Crystal & Symmetry & Theory & Remark & Result & measured \\
\hline
FrRhF$_{4}$ & C2/c & HSE06 & - & calculated minimum direct band gap 2.53 eV; calculated band gap with SOC 2.47 eV; calculated minimum direct band gap with spin-orbit coupling 2.47 eV & - \\
GdCu$_{2}$ScO$_{2}$Se$_{2}$ & P4mm & HSE06 & - & calculated minimum direct band gap 2.11 eV & - \\
Fr$_{2}$KTbI$_{6}$ & Fm-3m & HSE06 & 4f levels left out & calculated minimum direct band gap 4.34 eV; calculated band gap with SOC 4.09 eV; calculated minimum direct band gap with spin-orbit coupling 4.09 eV & - \\
C$_{19}$H$_{15}$NO$_{4}$ & P-1 & HSE06 & - & calculated minimum direct band gap 3.68 eV; calculated band gap with SOC 3.68 eV & - \\
CuWO4 & P-1 & HSE06 & - & calculated minimum direct band gap 3.93 eV; calculated band gap with SOC 3.90 eV & CuWO4 (triclinic, wolframite-related, P-1): band gap = 2.3 eV (300 K, optical absorption) \\
AgTi$_{2}$(PO$_{4}$)$_{3}$ & R-3c & HSE06 & - & calculated minimum direct band gap 3.75 eV; calculated band gap with SOC 3.65 eV & - \\
LiFeV(P$_{2}$O$_{7}$)$_{2}$ & P1 & HSE06 & - & calculated minimum direct band gap 3.04 eV & - \\
SbAsO$_{4}$ & P2$_{1}$/m & HSE06 & - & calculated minimum direct band gap 4.91 eV; calculated band gap with SOC 4.65 eV; calculated minimum direct band gap with spin-orbit coupling 4.87 eV & - \\
Cu$_{2}$MgMn$_{3}$O$_{8}$ & P4$_{3}$32 & HSE06 & - & calculated minimum direct band gap 1.04 eV & - \\
NaCo2F5 & Cmcm & HSE06 & - & calculated minimum direct band gap 5.05 eV & - \\
CeOs4P12 & Im-3 & PBEsol & - & calculated minimum direct band gap 0.23 eV & optical gap = 0.3 eV (filled skutterudite, optical) \\
Ba$_{2}$BiInS$_{5}$ & Cmc2$_{1}$ & SCAN & - & calculated minimum direct band gap 2.18 eV & - \\
Cs$_{3}$Fe$_{2}$Br$_{9}$ & P6$_{3}$/mmc & HSE06 & - & calculated minimum direct band gap 2.54 eV & - \\
marcasite-type RuTe$_{2}$ & Pnnm & HSE06 & - & calculated minimum direct band gap 1.71 eV & - \\
Ca4SmO(BO3)3 & Cm & r²SCAN & 4f levels left out & calculated minimum direct band gap 5.06 eV & - \\
Al4GeSb2Te & I-42m & HSE06+D3 & - & calculated minimum direct band gap 1.55 eV; calculated band gap with SOC 1.35 eV; D$_{calc}$ 4.25 g/cm³; ΔE vs. competing phases 18 meV per atom & - \\